Computed values

With r²SCAN, we obtain for BaAg₂Ge₂ in I4/mmm (+0.8% uniaxial strain along [100]) a density of states within about 0.2 eV of the Fermi energy of 0.356 states/eV per atom, a strain energy per atom of 0.335 meV per atom and a uniaxial stress σ (positive in tension) of 0.673 GPa.

With GGA-PBEsol, we obtain for Hf₃Pt in Cmcm (on the lattice of Hf3Co) a density of states within about 0.2 eV of the Fermi energy of 1.095 states/eV per atom.

With r2SCAN+D3(BJ), we obtain for TaC in P-62m a density of states within about 0.2 eV of the Fermi energy of 0.535 states/eV per atom.

Calculations on L12 CrPt₃ (-0.75% biaxial strain in the (001) plane) with HSE yield a density of states within about 0.2 eV of the Fermi energy of 0.643 states/eV per atom, a spin polarization P close to the Fermi level of 18.26 %, a highest spin magnetic moment among all atomic sites of 3.414 μB, a strain energy per atom of -11.70 meV per atom and a half-trace of the in-plane stress tensor (compression negative) of -2.478 GPa. Measurements on unstrained CrPt3 (Pm-3m) find an ordered moment of 2.88 μB (for Cr, polarized neutron diffraction).

With HSE, we obtain for the (110) facet of In₂PSb in Amm2 (3.6 Å film) a density of states within about 0.2 eV of the Fermi energy of 0.271 states/eV per atom.

Calculations on MgZrCu₄ in F-43m with HSE yield a density of states within about 0.2 eV of the Fermi energy of 0.315 states/eV per atom.

Calculations on B2 VRu (-3% biaxial strain in the (111) plane, other dimensions held) with HSE yield a density of states within about 0.2 eV of the Fermi energy of 1.092 states/eV per atom, an average Fermi velocity of 4.295 10⁵ m/s, a strain energy per atom of 50.56 meV per atom and a half-trace of the in-plane stress tensor (compression negative) of -22.79 GPa.

Calculations on ZrCoPtZn in F-43m with GGA-PBEsol yield a density of states within about 0.2 eV of the Fermi energy of 0.449 states/eV per atom, an average Fermi velocity of 3.970 10⁵ m/s, a spin polarization P close to the Fermi level of 32.76 %, a Hill shear modulus of 44.24 GPa, a modulus of elasticity (Hill average) of 122.5 GPa and a second-order elastic constant C11 of 203.8 GPa.

With r²SCAN, we obtain for Nb₃WSe₆ in R3 (remark: doubtful: the average over energy may be far from the value at the Fermi level itself, and can even change the other way) a density of states within about 0.2 eV of the Fermi energy of 0.671 states/eV per atom.

With GGA-PBEsol, we obtain for 1T-PdSe₂ in P-3m1 (+2% uniaxial strain along [1-100], other dimensions held) a density of states within about 0.2 eV of the Fermi energy of 0.407 states/eV per atom, an average Fermi velocity of 5.654 10⁵ m/s, a strain energy per atom of 2.868 meV per atom and a uniaxial stress σ (positive in tension) of 2.820 GPa.

Calculations on AuAgCu₂ in I4/mmm with r2SCAN+D3(BJ) yield a density of states within about 0.2 eV of the Fermi energy of 0.274 states/eV per atom, an average Fermi velocity of 11.76 10⁵ m/s, a direction-averaged Drude plasma frequency of 8.609 eV, an ab-plane unscreened plasma frequency of 8.567 eV, a c-axis Drude plasma frequency of 8.694 eV and an orientationally averaged ρλ figure of merit of 8.146 10⁻¹⁶ Ω m².

Calculations on a (010) film of Hf2TiIrO8 (about 10 Å thick ({110} on the underlying tetragonal axes), with S for the outermost O) with DFT-LDA (remark: doubtful: the smearing may have much effect on the result) yield a density of states within about 0.2 eV of the Fermi energy of 0.484 states/eV per atom, a spin polarization P close to the Fermi level of -10.03 % and a highest spin magnetic moment among all atomic sites of 0.194 μB.

With HSE, we obtain for CuPdIn in C2/m a density of states within about 0.2 eV of the Fermi energy of 0.309 states/eV per atom.

Calculations on Si₄NbC₃N₂ in R-3m with r²SCAN yield a density of states within about 0.2 eV of the Fermi energy of 0.205 states/eV per atom.

With OFR2, we obtain for BaAu₄As₂ in C2/m a density of states within about 0.2 eV of the Fermi energy of 0.275 states/eV per atom.

Calculations on AlNi2Cu5 in C2/m (at 10 GPa) with r²SCAN yield a density of states within about 0.2 eV of the Fermi energy of 0.363 states/eV per atom.

Calculations on Pd2AuIn4 in C2/m with GGA-PBEsol yield a density of states within about 0.2 eV of the Fermi energy of 0.401 states/eV per atom.

Calculations on ScPd₂Li in Fm-3m (on the lattice of ScPd2Pb) with GGA-PBEsol yield a density of states within about 0.2 eV of the Fermi energy of 0.515 states/eV per atom and an average Fermi velocity of 5.358 10⁵ m/s.

With SOGGA, we obtain for TiTaNbAl in F-43m a density of states within about 0.2 eV of the Fermi energy of 0.863 states/eV per atom, an average Fermi velocity of 3.038 10⁵ m/s, a Hill shear modulus of 51.65 GPa, a modulus of elasticity (Hill average) of 140.3 GPa, a second-order elastic constant C11 of 206.3 GPa and a second-order elastic constant C12 of 143.7 GPa.

With OFR2, we obtain for Sc3Al in I4/mmm a density of states within about 0.2 eV of the Fermi energy of 1.244 states/eV per atom and an average Fermi velocity of 1.787 10⁵ m/s.

With GGA-PBEsol, we obtain for TiPb in Cmcm a density of states within about 0.2 eV of the Fermi energy of 0.755 states/eV per atom and an average Fermi velocity of 2.113 10⁵ m/s.

Calculations on Au₂CdZn in P4/mmm (started as P4/mmm) with LDA (VWN) yield a density of states within about 0.2 eV of the Fermi energy of 0.240 states/eV per atom and an average Fermi velocity of 12.81 10⁵ m/s.

Calculations on the (110) facet of Zr₅RhZn₄ in P4/mmm (4.7 Å film) with r²SCAN yield a density of states within about 0.2 eV of the Fermi energy of 1.044 states/eV per atom.

With r2SCAN+SOC, we obtain for Nb₂Ga in P-62m a density of states within about 0.2 eV of the Fermi energy of 0.590 states/eV per atom.

Calculations on Rh₂ZnSn₄ in R-3m with r²SCAN yield a density of states within about 0.2 eV of the Fermi energy of 0.385 states/eV per atom.

With GGA-PBEsol, we obtain for Ti₂Nb₃CN₄ in P-6m2 a density of states within about 0.2 eV of the Fermi energy of 0.536 states/eV per atom, a Hill shear modulus of 114.8 GPa, a modulus of elasticity (Hill average) of 305.2 GPa, a second-order elastic constant C11 of 545.1 GPa, a second-order elastic constant C12 of 184.7 GPa and a second-order elastic constant C13 of 117.0 GPa.

Calculations on YRu₂In₂C in P4/mmm with HSE yield a density of states within about 0.2 eV of the Fermi energy of 0.373 states/eV per atom, a Hill shear modulus of 85.74 GPa, a modulus of elasticity (Hill average) of 215.7 GPa, a second-order elastic constant C11 of 312.5 GPa, a second-order elastic constant C12 of 117.6 GPa and a second-order elastic constant C13 of 85.39 GPa.

Calculations on Fe₂B in I4/mcm (+2.4% biaxial strain in the (001) plane, other dimensions held) with r2SCAN+rVV10 yield a density of states within about 0.2 eV of the Fermi energy of 0.482 states/eV per atom, a spin polarization P close to the Fermi level of -54.54 % and a highest spin magnetic moment among all atomic sites of 2.515 μB. In experiments on unstrained Fe2B (tetragonal CuAl2-type, I4/mcm), the ordered moment is 1.9 μB (for Fe).

With r2SCAN+rVV10, we obtain for LaNiRhSn₂ in P4/nmm a density of states within about 0.2 eV of the Fermi energy of 0.480 states/eV per atom.

Calculations on Sc₂BiS in R-3m with MGGAC yield a density of states within about 0.2 eV of the Fermi energy of 0.479 states/eV per atom and an average Fermi velocity of 4.628 10⁵ m/s.

With DFT-LDA, we obtain for PdAuIn₄ in P4/mmm a density of states within about 0.2 eV of the Fermi energy of 0.348 states/eV per atom.

Calculations on VRuPdSi3 in Pmm2 (on the lattice of VRuCoSi3) with rev-vdW-DF2 yield a density of states within about 0.2 eV of the Fermi energy of 0.442 states/eV per atom.